| crystal | space group | case | method | volume per atom [Å³ per atom] | experiment |
|---|---|---|---|---|---|
| quaternary Heusler SnRhCoMn | - | - | r²SCAN | 14 | - |
| orthorhombic GaZnLa | Imm2, #44 | - | LDA | 21 | - |
| cubic OsAcRb2O6 | Fm-3m, #225 | - | r²SCAN | 17 | - |
| trigonal AlAgTl2Cl6 | P-3m1, #164 | - | r²SCAN+rVV10 | 26 | - |
| GdNiO3 | Pnma | - | r²SCAN | 11 | - |
| As2Se3 | P-3m1 | +2.4% biaxial strain in the (0001) plane | r²SCAN+D3(BJ) | 24 | unstrained As2Se3 (P21/c): volume 25.62 Å³/atom (diffraction) |
| rhombohedral V2Se3SH2 | R3m, #160 | - | r²SCAN+D3(BJ) | 14 | - |
| Al4Sb2O9 | Pbam | - | r²SCAN | 12 | - |